Computed values

Formula	Symmetry	Case	Theory	Remark	Result	expt.
Ir (iridium)	-	(111) in-plane biaxial strain of +1.6%	r²SCAN+D3(BJ)	-	N(E) within ~0.2 eV of EF 0.914 states/eV per atom; mean Fermi speed 7.896 10⁵ m/s; Drude plasma energy ħω_p averaged over directions 10.67 eV; bare in-plane plasma frequency ωp,ab 10.68 eV; c-axis Drude plasma frequency 10.64 eV; (ρλ)_avg over directions 3.757 10⁻¹⁶ Ω m²	Ir (Fm-3m): product of resistivity and mean free path = 3.8 10⁻¹⁶ Ω m² (film, 295 K, by Fuchs' model, Fuchs-Sondheimer fit of resistivity against thickness)
MgCdTeSe	R3m	N at the Se position	DD-RSH-CAM	-	(0/−) charge transition level above the VBM 0.11 eV; (0/−) charge transition level below the CBM 2.24 eV	-
LiMgCdF₆	P4₂nm	-	r2SCAN	-	volume magnetization μ0M 0.11 T; spin polarization P at the Fermi energy -100 %	-
NiSi₂ (nickel disilicide)	Cmce	-	r2SCAN	metallic, and in good metals electrons carry most of the heat	Wiedemann–Franz electronic thermal conductivity at 300 K 39 W/mK; B/G ratio 1.98; longitudinal wave velocity 7.41 km s⁻¹; transverse sound velocity 4.07 km s⁻¹; mean acoustic wave velocity 4.54 km s⁻¹; ΘD 581 K; κph,min 1.6 W/mK	-
V₃Zn	Cmmm	-	r2SCAN	the magnetic order is undecided	net magnetization 0.00 μB per atom	-
CuAu-type NbIr	-	-	PBEsol + spin-orbit coupling	-	EPC constant λ 0.88; percentage of the electron-phonon coupling constant λ from the three lowest branches 70 %; superconducting Tc 5.9 K; anisotropic superconducting transition temperature 6.4 K; McMillan Tc 6.3 K; Tc^AD 6.6 K	NbIr (D8b, P42/mnm): superconducting temperature = 7.9 K
Fe₃Rh₂PtNi₂	Cm	-	HSEsol	-	N(E) within ~0.2 eV of EF 0.384 states/eV per atom; spin polarisation near the Fermi level -44.08 %; maximum spin magnetic moment on a single atom 3.482 μ_B	-
C20H8Br2Mn2O8S2	P-1	-	LDA	-	formation energy -0.35 eV atom⁻¹	-
V₄Mn₅Fe	P4/mmm	-	r2SCAN	-	density of electronic states at εF 0.64 per eV per atom	-
CaNb₂Ru₃	P4/mmm	Mo at the Nb position, 1 out of 8	HSE06	-	energy of substitution 1.80 eV	-
NbAu₃Zn₂	P4/mmm	-	v2-sregTM	-	theoretical E_gap 0.00 eV	-
Rb₂NaTiOF₅	I4mm	-	r2SCAN	-	ΔE_hull 0.0 meV/atom; cohesive energy 4.76 eV atom⁻¹; mass density 3.86 g/cm^3	-
HfNb₃Ru₄	Pmmm	-	r2SCAN	-	5d-projected local density of states at the Fermi level per eV per hafnium atom 0.26; 4d-projected local density of states at the Fermi level per eV per niobium atom 1.31; 4d-projected local density of states at the Fermi level per eV per ruthenium atom 0.79	-
rock-salt potassium bromide	-	-	r²SCAN-L	-	formation energy -1.91 eV atom⁻¹	formation enthalpy = -393.8 kJ/mol, or -2.0407 eV/atom (B1, 298.15 K)
Mg₄As₃	I-43d	-	r2SCAN	-	perceptual lightness L* 61; a* value -4; CIE 1976 b* coordinate -12; C* (CIELAB color) 13	-
MgCoRu₂C	P4/mmm	-	r2SCAN	-	plasma frequency ωp 3.20 eV; root-mean-square Fermi velocity 2.63 ×10⁵ m/s; ρ·λ 14.1 ×10⁻¹⁶ Ω m²; plasma frequency along the direction where it is lowest 2.62 eV; maximum Drude plasma frequency 3.46 eV; ρ × λ (best axis) 12.4 ×10⁻¹⁶ Ω m²	-
spinel Ho₂CdS₄	-	-	r²SCAN+rVV10	-	me* 0.27 m_0	-
KLi2P	R-3m	-	PBEsol	-	harmonic average of the effective mass of holes over crystal directions 0.416 m_0; arithmetic mean of the Voigt and Reuss shear moduli 17.34 GPa; VRH Young's modulus 41.82 GPa; C11 86.29 GPa; C12 12.64 GPa	-
Ca₃NiN₃	Cmcm	-	r2SCAN	-	net magnetization 0.17 μB per atom	-
Pt₇InSi₂	I4/mmm	-	r2SCAN	-	net magnetization 0.00 μB per atom	-
HgBeTe2	I-42d	-	derived from HSE06+D3, and from the study of doping limits (r²SCAN, against HSE06's band edges)	-	energy span from the hole-doping limit to the electron-doping limit 1.72 eV	-
Mn₃VSb₂(PO₄)₆	R3	-	HSE06	-	max. abs. magnetic moment per Mn atom (within atomic spheres) 4.13 μ_B; max. abs. magnetic moment per V atom (within atomic spheres) 0.80 μ_B	-
C6H16Br2GeP2	C2/c	-	r2SCAN	-	r2SCAN gap without SOC 3.72 eV	-
Pa-3 RuS2(100) on P-43m Cu3TaSe4(100)	-	-	r²SCAN+rVV10 with HSE06 band edges	-	hole barrier from RuS₂ into Cu₃TaSe₄ -0.00965 eV; electron barrier from Cu₃TaSe₄ into RuS₂ -0.655 eV	-